compound & space group & case & method & remark & result & measured \\
\hline
SnInZn$_{2}$Pd$_{4}$ & No. 123 & - & DFT-r2SCAN & - & bandwidth of hyperbolic dispersion 0.00 eV; average interband ε₂ between 800 and 2500 nm 5.8 & - \\
Bi$_{4}$Pd$_{8}$S & No. 25 & - & DFT-r2SCAN & - & cell volume per atom 19.0 Å^3/atom & - \\
Zn$_{3}$Y$_{2}$ & No. 63 & - & DFT-r2SCAN & - & magnetization 0.046 T; spin polarization P at the Fermi energy 21 % & - \\
Al$_{5}$InLa$_{5}$ & No. 187 & - & DFT-r2SCAN & - & density of states at the Fermi level 0.68 per eV per atom & - \\
TaGaSr$_{2}$O$_{6}$ & No. 12 & - & DFT-r2SCAN & - & linear pressure coefficient of E$_{g}$ 16.6 meV/GPa; theoretical bandgap volume deformation potential α$_{V}$ -3.00 eV; theoretical direct band gap deformation potential ∂E$_{g}$,dir/∂ln V -3.01 eV; hydrostatic bulk modulus 180 GPa & - \\
beta-ZrNCl & - & at T = 600 K & r2SCAN+rVV10 & - & phonon thermal conductivity in the a direction inside one 100 nm grain 7.5 W/m-K; lattice thermal conductivity along the b axis within a single 100 nm grain 7.5 W/m-K; κ$_{L}$ ∥ c (within one 100 nm grain) 0.58 W/m-K & - \\
Ni5PdS8 & F-43m & - & DFT-r2SCAN & metallic, and in good metals electrons carry most of the heat & ratio of bulk modulus to shear modulus 2.60; longitudinal wave speed c$_{L}$ 5.73 km s⁻¹; sound velocity v$_{T}$ (shear mode) 2.89 km s⁻¹; average elastic wave velocity v$_{m}$ 3.24 km s⁻¹; Θ$_{D}$ 387 K; minimum lattice thermal conductivity 1.0 W/m-K & - \\
Sn$_{4}$Pd$_{3}$NiLa$_{2}$ & No. 115 & tin-119 Mössbauer spectra & DFT-r2SCAN & - & mean isomer shift δ with respect to CaSnO$_{3}$ or SnO$_{2}$ 1.74 mm/s & - \\
Sc$_{4}$Cu$_{3}$Ba$_{3}$O$_{12}$ & No. 140 & - & DFT-r2SCAN & - & shear modulus G 69.7 GPa; Young's modulus 178 GPa; Poisson's coefficient ν 0.28; mass per unit volume 5.44 g cm⁻³; hydrostatic bulk modulus 134 GPa; A^U 0.10 & - \\
scheelite-type MoCaO$_{4}$ & No. 88 & - & DFT-r2SCAN & - & cell volume per atom 12.9 Å^3/atom & volume 12.99 Å³/atom (298 K, diffraction) \\
MoW$_{4}$Nb & No. 12 & - & DFT-r2SCAN & - & optical dielectric constant (real part, 633 nm) -0.85; imaginary relative permittivity (2nk) at 633 nm 26 & - \\
brownmillerite Al$_{2}$Ca$_{2}$O$_{5}$ & - & substitutional Zr impurity at the Ca site (Zr$_\text{Ca}$), site fraction 1/8 & DFT (LDA) & - & cell spin magnetic moment 1.925 μ_B; largest atomic spin magnetic moment 0.597 μ_B & - \\
Al$_{2}$In$_{4}$As$_{3}$Sb$_{3}$ & No. 156 & - & DFT-r2SCAN & - & cell volume per atom 29.8 Å^3/atom & - \\
AlScLa$_{2}$O$_{6}$ & No. 14 & Sc on the La site (Sc$_\text{La}$), at the allowed chemical potentials that minimize its formation energy & r2SCAN with HSE06 band edges & - & E$_{form}$ (E$_{F}$ at midgap) 1.60 eV & - \\
Au$_{2}$NaRb$_{3}$Sb$_{2}$ & No. 6 & - & r2SCAN+rVV10 & - & cell volume per atom 33.8 Å^3/atom & - \\
CeCs$_{2}$IBr$_{5}$ & No. 8 & - & DFT-HSE06 & - & cell volume per atom 41.6 Å^3/atom & - \\